We ran r2SCAN meta-GGA on ZnRhZrHf in P4mm, no. 99 and found that its hyperbolic window width is 0.00 eV and its average interband dielectric loss factor ε″ over the 800–2500 nm band is 38.
We ran r2SCAN meta-GGA on LiSrAlSb2 in P3m1 and found that its magnetic moment per atom is 0.0 μB/atom.
When the Ge self-interstitial (Ge_i) in barium tetragermanate in P321, no. 150 is calculated with r2SCAN with HSE06 band edges (remark: further charges may be stable; The perfect crystal gains by a distortion that a defect or a carrier set off in another calculation, so it is probably unstable at 0 K, and these numbers are for the undistorted form), the PL FWHM (300 K, electron capture, initial charge +4) is 0.67 eV.
When a neutral O-site vacancy (V_O) in Cr3Ba2As2O2 in I4/mmm, no. 139 (O-rich limit) is calculated with r2SCAN meta-GGA, the formation energy is 5.3 eV.
When spinel magnesium thioindate is calculated with r2SCAN meta-GGA, the mean atomic volume is 22 Å³ per atom. Measurements on MgIn2S4 (Fd-3m) find a volume of 21.80 Å³/atom (diffraction).
We ran r2SCAN+rVV10 on C10H8N2O6V2Zn in P-1 and found that its G is 12.0 GPa, its E-modulus is 30.8 GPa, its transverse contraction ratio is 0.28, its mass per unit volume is 2.29 g/cm3, its incompressibility K is 21.9 GPa and its Ranganathan–Ostoja-Starzewski anisotropy index is 2.5.
We ran r2SCAN meta-GGA on Al5Mg3Sr4 in P63/mmc, no. 194 and found that its hyperbolic window width is 0.00 eV and its average interband dielectric loss factor ε″ over the 800–2500 nm band is 44.
We ran r2SCAN meta-GGA on GaY4AsSe2 in P2/m, no. 10 and found that its abs. cross section per particle volume (small sphere in water, 400–700 nm) is 17 μm²/μm³ and its abs. cross section per particle volume (small sphere in water, 700–1350 nm) is 9.7 μm²/μm³.
When CuLa2Te in R-3m, no. 166 is calculated with r2SCAN meta-GGA, the E_f is -0.9 eV/atom.
When orthorhombic silicon(IV) sulfide (-4.5% equibiaxial strain in (010)) is calculated with RS-DDH, the calculated direct gap E_g,dir is 5.162 eV.
We ran r2SCAN+rVV10 on WHfO4 in C2/m, no. 12 and found that its G is 98 GPa and its E-modulus is 248 GPa.
When AmLiCs2At6 in Fm-3m, no. 225 is calculated with r2SCAN+rVV10, the average volume of cesium atoms by Bader partitioning is 44.5 Å3, the average volume of lithium atoms by Bader partitioning is 4.1 Å3, the average volume of americium atoms by Bader partitioning is 22.9 Å3 and the average volume of astatine atoms by Bader partitioning is 57.7 Å3.
When FeAg2SiS4 in Pc, no. 7 is calculated with r2SCAN meta-GGA, the magnetic moment per atom is 0.0 μB/atom.
We ran Boltzmann equation in PET-MAD, on a structure that the potential relaxed and DFT didn't on GeSi2N4 in Fd-3m, no. 227 (temperature: 300) and found that its κ_C/(κ_P + κ_C) at 300 K (phonon BTE, ML potential) is 2.26 %, its τ_4ph⁻¹/τ_tot⁻¹ for heat-carrying phonons at T = 300 K (machine-learned potential, Boltzmann equation) is 1.4 %, its Λ_50 at 300 K (phonon BTE, MLIP) is 213.3 nm, its κ_ph(300 K) along a from Boltzmann transport with a machine-learned force field is 78.61 W/(m·K), its b-axis lattice thermal conductivity at 300 K (machine-learned interatomic potential, phonon BTE) is 78.61 W/(m·K) and its lattice contribution to the c-axis thermal conductivity at 300 K from Boltzmann transport theory with a machine learning potential (MLP) is 78.61 W/(m·K).
We ran SevenNet-l3i5 (machine-learned potential) on YScLu4Ta2O14 in C2/m and found that its bulk modulus B_0 is 168 GPa.
We ran r2SCAN+U on VO2 in P21/c and found that its mean Bader effective charge Q_B of V is 2.23 e and its mean Bader effective charge Q_B of O is -1.11 e.